Calculated properties

| Crystal | Symmetry | System | measured | Theory | Cell volume per atom [Å³ per atom] |
|---|---|---|---|---|---|
| AuCoS2 | R-3m | - | - | PBEsol | 16.3 |
| CrCa5Se6 | C2/m, #12 | - | - | HSE06 | 25.1 |
| ZrSiC2 | P3m1, #156 | (0001) biaxial strain, ε = +1.5% | - | r²SCAN | 13.6 |
| Cs2NaBi | Cmcm | - | - | r²SCAN+rVV10 | 49.0 |
| PbSnFe | Ima2, #46 | ferromagnetic configuration | - | PBEsol | 19.7 |
| BeGeN2 | R3m, #160 | - | - | r²SCAN+rVV10 | 9.3 |
| Ca2Ta2O7 | Fd-3m | at 2.5 GPa | Ca2Ta2O7 (Fd-3m) at ambient pressure: volume 12.67 Å³/atom (diffraction) | r²SCAN | 12.7 |
| Sb4AlNAs4 | I-4, #82 | -1% strain applied along the [110] axis | - | PBEsol | 23.5 |
| brannerite-type V2ZnO6 | - | - | V2ZnO6 (C2): volume 11.07 Å³/atom (diffraction) | PET-MAD-S 1.6 (machine-learned potential) | 11.0 |
| AcSr2KTe4 | P2/m, #10 | - | - | r²SCAN+rVV10 | 38.2 |
| CsN2H6Se | Cmcm, #63 | - | - | r²SCAN+rVV10 | 12.4 |
| AlCo2YC | Cmcm, #63 | - | - | PBEsol | 13.4 |
| Cd5MgTe6 | C222, #21 | - | - | HSE06 | 35.0 |
| CH3NH3PoI3 | Pm, #6 | - | - | r²SCAN | 21.4 |
| InLiRbCsH6 | P3m1, #156 | (0001) biaxial strain, ε = +0.8% | - | r²SCAN | 17.4 |
| TiNa3KO4 | P-1, #2 | - | - | r²SCAN | 15.7 |
| RhBaSeO6 | P312, #149 | - | - | optPBE-vdW | 14.8 |
| Pd5AlSb | P4/mmm | - | - | r²SCAN | 16.1 |
| La3B3N | R3m | - | - | r²SCAN | 19.3 |
| PdRb2H4 | P42/mnm, #136 | - | volume 20.60 Å³/atom (diffraction) | r²SCAN | 21.1 |
| SnCu3 | P63/mmc, #194 | (11-20) biaxial strain, ε = -1.5% | unstrained SnCu3 (Cmcm): volume 14.29 Å³/atom (293 K, diffraction) | r²SCAN+rVV10 | 13.7 |
| Ni3FeAs2 | P-1, #2 | - | - | r²SCAN | 12.5 |
| Cu2Ni2NbTi | P-3m1, #164 | - | - | PBEsol | 12.7 |
| Zn3CdHg2S6 | P1 | - | - | MACE-MPA-0 (machine-learned potential) | 23.2 |